Calculated properties

At the TASK level, chalcopyrite-type CuPN2 (ε_biax = +0.8% in the (100) plane) (remark: doubtful) shows a harmonic average of the effective mass of holes over crystal directions of 2.233 m_e.
At the r²SCAN level, O3 S1 Sr4 in No. 215 (remark: doubtful) shows a harmonic average of the effective mass of holes over crystal directions of 3.364 m_e.
According to LDA, Cs1 Ge1 S2 Te1 in No. 1 (remark: doubtful) has a harmonic average of the effective mass of holes over crystal directions of 0.665 m_e.
According to PBEsol, Bi1 La1 Li2 Te4 in No. 10 (remark: doubtful) has a harmonic average of the effective mass of holes over crystal directions of 0.263 m_e.
According to r²SCAN, Ag1 I6 Mn1 Sn1 Tl1 in No. 146 has a harmonic average of the effective mass of holes over crystal directions of 0.688 m_e, a maximum spin magnetic moment on a single atom of 4.475 Bohr magnetons and a median optical transition energy of 4.839 eV.
According to r²SCAN, K1 La1 O6 Sn2 in No. 12 (remark: doubtful) has a harmonic average of the effective mass of holes over crystal directions of 4.852 m_e.
According to MVS, Bi2 S1 Se1 Te1 in No. 10 has a harmonic average of the effective mass of holes over crystal directions of 0.251 m_e.
According to SCAN, MgSiAsP in P1 (P1 order with 58% unlike pairs) has a harmonic average of the effective mass of holes over crystal directions of 0.334 m_e and a total energy with respect to the I212121-ordered phase of -0.214 meV/atom.
According to r²SCAN+rVV10, C2 N2 O2 Sn1 in No. 2 has a harmonic average of the effective mass of holes over crystal directions of 1.124 m_e.
According to LAK, Be2 F3 H1 in No. 5 has a harmonic average of the effective mass of holes over crystal directions of 1.781 m_e.
According to SCAN+rVV10, NaLaRuH6 in F-43m has a harmonic average of the effective mass of holes over crystal directions of 3.042 m_e.
According to PBEsol+U, Cd1 Mg2 Se2 Te2 Zn1 in No. 25 (remark: doubtful) has a harmonic average of the effective mass of holes over crystal directions of 0.320 m_e.
According to LAK, dry ice (CO2) (pressurized to 6 GPa) has a harmonic average of the effective mass of holes over crystal directions of 3.095 m_e.
At the GLLB-SC level, Mg2 Pb2 S1 Se3 in No. 99 (under biaxial strain of +3% in the (110) plane, other dimensions fixed) shows a harmonic average of the effective mass of holes over crystal directions of 0.287 m_e.
Experimentally, unstrained Bi2O2Se (I4/mmm) has a hole mass of 2.41 m_e (single crystal, longitudinal, ARPES). At the r²SCAN level, Bi2O2Se in I4/mmm (-2.4% uniaxial strain along [100]) shows a harmonic average of the effective mass of holes over crystal directions of 0.495 m_e, a strain energy of 4.533 meV/atom and an axial stress under uniaxial loading (tensile positive) of -3.134 GPa.
At the SCAN+rVV10 level, Be3Cd3SeTe5 in P3m1 shows a harmonic average of the effective mass of holes over crystal directions of 0.356 m_e.
At the LDA level, Sn2PtS4Se2 in P3m1 (remark: doubtful: the gap is so narrow that the bands may be inverted) shows a harmonic average of the effective mass of holes over crystal directions of 1.157 m_e.
At the r²SCAN level, Cs1 Na2 O4 P1 in No. 121 (in the CsNa2VO4 lattice) (remark: doubtful) shows a harmonic average of the effective mass of holes over crystal directions of 2.604 m_e.
According to optB88-vdW, an atomically thin sheet of At3 Sb1 in No. 148 (2-layer slab) has a harmonic average of the effective mass of holes over crystal directions of 1.727 m_e.
According to PBEsol, O3 W1 in No. 113 (ε_biax = +0.5% in the (110) plane) (remark: doubtful) has a harmonic average of the effective mass of holes over crystal directions of 1.675 m_e.
At the HSE06 level, Ag3 S1 Se3 Ta1 in No. 160 shows a harmonic average of the effective mass of holes over crystal directions of 0.670 m_e.
According to PBEsol, Be3 Hg1 S3 Te1 in No. 160 has a harmonic average of the effective mass of holes over crystal directions of 0.315 m_e, a modulus of rigidity (Hill average) of 35.01 GPa, a modulus of elasticity (Hill average) of 90.61 GPa, a highest Gamma-point phonon wavenumber of the calculated cell of 557.5 1/cm, an enthalpy of mixing ΔH_mix from the P-43m end members Be3HgTe4 and Be3HgS4 of 58.48 meV/atom and a ν (Hill average) of 0.294.
According to r²SCAN, Mg2 O4 Si1 in No. 12 has a harmonic average of the effective mass of holes over crystal directions of 4.388 m_e and a median optical transition energy of 13.30 eV.
According to LAK, Cl1 I3 K4 in No. 221 has a harmonic average of the effective mass of holes over crystal directions of 1.107 m_e and an enthalpy of mixing ΔH_mix from the Fm-3m end members KCl and KI of 43.74 meV/atom.